First-principles data

| Compound | Space group | System | Theory | Remark | Calculated band gap [eV] | expt. |
|---|---|---|---|---|---|---|
| Gd3Mg3InGa2 | P-62m, No. 189 | - | r2SCAN meta-GGA | - | 0.0 | - |
| zirconium diselenide (ZrSe2) | Pca2_1, No. 29 | - | r2SCAN0 | - | 2.1 | ZrSe2 (P-3m1): band gap 1.18 eV |
| LaBiO2Cl2 | P4mm | - | HSE06 hybrid DFT | - | 3.5 | - |
| PbCd3Zn2Se6 | Cm, No. 8 | - | HSE06 hybrid DFT | - | 1.9 | - |
| C10H7N3O | P-1, No. 2 | - | HSE06 hybrid DFT | - | 3.2 | - |
| Fe3InAl2 | P4/mmm, No. 123 | - | HSE06 hybrid DFT | doubtful: the cell isn't fully relaxed | 0.0 | - |
| KCd2MnBr8 | P-1, No. 2 | - | HSE06 hybrid DFT | - | 0.9 | - |
| BaSiSb2 | I-42d, No. 122 | - | HSE06+D3 | - | 0.0 | - |
| NaTl3MnCl6 | R-3c | - | r2SCAN+U+rVV10 | - | 3.8 | - |
| BaNb3O7N | Cm, No. 8 | - | HSE06 hybrid DFT | - | 2.2 | - |
| Ta2Mo | P4/nmm, No. 129 | - | HSE06 hybrid DFT | - | 0.0 | - |
| ordered Mg0.5Cd0.5Te | Amm2, No. 38 | - | HSE06 hybrid DFT | - | 2.2 | - |
| RhTi7 | Fm-3m, No. 225 | - | HSE06 hybrid DFT | - | 0.0 | - |
| Rh2NiZn3 | P-3m1, No. 164 | (10-10) slab, film thickness 7.2 Å | HSE12s | - | 0.0 | - |
| RbCo2Se2 | I4/mmm, No. 139 | using the CsCo2Se2 cell parameters | HSE06 hybrid DFT | - | 0.0 | - |
| AlB2-type yttrium diboride | - | - | r2SCAN meta-GGA | - | 0.0 | band gap 0 eV (metallic, no gap) |
| 6R-calcium digermanide | R-3m, No. 166 | - | r2SCAN meta-GGA | - | 0.0 | - |
| NaMoIn2F6 | Fm-3m, No. 225 | - | evGW0@r2SCAN | - | 3.4 | - |
| WN | P63/mmc | - | DFT (PBEsol) | - | 0.0 | - |
| MnAgZn6 | P4/mmm, No. 123 | - | r2SCAN meta-GGA | - | 0.0 | - |
| NaNpCl5 | C2/c, No. 15 | - | HSE06 hybrid DFT | - | 3.2 | - |
| K3NpF8 | I4/mmm, No. 139 | - | r2SCAN meta-GGA | - | 0.9 | - |
| C2H5N4O3PZn | C2/c | - | HSE06 hybrid DFT | - | 5.8 | - |
| MnHf4S8 | R-3m, No. 166 | - | HSE06 hybrid DFT | - | 0.0 | - |